crystal, space group, system, functional, remark, result, experiment
Zr₃Ni₁₂Al, P4/mmm, -, r2SCAN meta-GGA, -, ΔH_f -0.4 eV atom⁻¹, -
C3H7CoNO7, P212121, -, r2SCAN+U+rVV10, -, antiferromagnetic ordering temperature 17 K; mean-field critical temperature 24 K; Curie–Weiss θ -25 K; bandwidth of the spin-wave dispersion 4.2 meV; maximum spin wave speed c_max 2.4 km s⁻¹; minimum spin-wave velocity 1.8 km s⁻¹, -
B2 YMg, -, "neutral V(Y) center, Y-rich", r2SCAN meta-GGA, -, unrelaxed defect formation energy 2.11 eV, -
P-3m1 MgBr2(0001) on P63mc CdBr2(0001) [4H polytype], -, -, r2SCAN+rVV10, -, work of separation W_sep 0.196 J m-2; minimum interfacial distance 3.94 Å; interfacial dipole shift -0.0494 eV, -
YScIn₂N₄, R3m, -3% uniaxial strain along [0001], PET-OMat-S (machine-learned potential), -, V/N 13 Å³ per atom, -
Ba₂TaO₄, I4/mmm, -, r2SCAN+rVV10, -, incompressibility 39 GPa, -
C₄H₃NO₄S₄, P2₁/c, -, r2SCAN+rVV10 shifted to the HSE06 gap, -, "theoretical onset–gap separation (E_onset − E_gap) 0.23 eV; E_onset (direct absorption, α = 10/μm) 2.24 eV; direct-transition absorption coefficient α(589 nm) 0.00 per μm; ideal solar cell efficiency for a 0.5 μm thick absorber with direct absorption only 15.5 %", -
RbCuPaS₃, Cmcm, -, r2SCAN+rVV10, -, electron mass parallel to the a-axis 3.3 m_e; effective electron mass in the c direction 8.4 m_e; m_e*[010] 12 m_e, -
Rb₂SBr₄, I4/mmm, +3% shear strain between [100] and [001], HSE06 hybrid DFT, -, effective mass of electrons 0.70 m_e, -
Cu₂Au₂Ga, C2/c, -, r2SCAN meta-GGA, -, principal EFG component V_zz at the Cu site 1.36 ×10²¹ V/m²; copper electric field gradient (EFG) asymmetry parameter 0.53; Cu quadrupolar coupling magnitude 7.22 MHz; highest Cu NQR frequency 3.77 MHz; principal EFG component V_zz at the Ga site -3.09 ×10²¹ V/m²; gallium electric field gradient (EFG) asymmetry parameter 0.26, -
manganese distannide, I4/mcm, +2.4% uniaxial strain along [001], SevenNet-l3i5 (machine-learned potential), -, V/N 20 Å³ per atom, unstrained MnSn2 (I4/mcm): volume 20.13 Å³/atom (diffraction)
nickel bismuthide, Cmcm, dilute P impurity, r2SCAN meta-GGA, it replaces Bi, solution enthalpy at the solid solubility limit 1.12 eV; solute relaxation volume -2.9 Å³ per solute atom, -